| crystal | symmetry | system | lab value | functional | remark | result |
|---|---|---|---|---|---|---|
| PtThH | P2₁/m | - | - | r²SCAN | - | average Bader volume per Th atom 20.3 Å3; average Bader volume per Pt atom 24.9 Å3; average Bader volume per H atom 6.8 Å3 |
| Ba3WO5Cl2 | Cmcm | - | - | r²SCAN | - | elastic stiffness C11 95.4 GPa; elastic stiffness C12 33.2 GPa; elastic stiffness C13 20.3 GPa; elastic stiffness C22 57.9 GPa; elastic stiffness C23 34.3 GPa; elastic stiffness C33 103 GPa |
| CdK₃H₅ | I4/mcm | - | - | r²SCAN | - | valence-band separation Ev1 − Ev2 0.16 eV |
| RuSbTe | P21 | - | RuSbTe (P21/c): band gap = 0.5 eV | HSE06 | - | theoretical Eg 1.42 eV |
| spinel Co₃O₄ | - | - | ordered moment = 3.26 μB (spinel, powder, for Co, 4.2 K, neutron diffraction) | r²SCAN | - | spin moment per Co atom 2.35 Bohr magnetons |
| GaV₄C₂P | P-6m2 | - | - | PET-OMAD-S (machine-learned potential) | - | minimum optical phonon frequency ω_min at the Γ point (imaginary modes negative) 115.0 cm^-1 |
| I4/mmm Na2HgO2(001) on C2/c BiVO4(010) | - | - | - | r2SCAN+rVV10 | - | ideal work of separation (W_sep) 0.425 J/m2; shortest distance across the interface 2.52 Å; potential step due to the interface dipole -1.74 eV |
| Ni2AgCu5 | C2/m | +2% biaxial strain in the (010) plane, other dimensions held | - | PBEsol | doubtful: the average over energy may be far from the value at the Fermi level itself, and can even change the other way | DOS within ~0.2 eV of EF 0.570 states/eV per atom |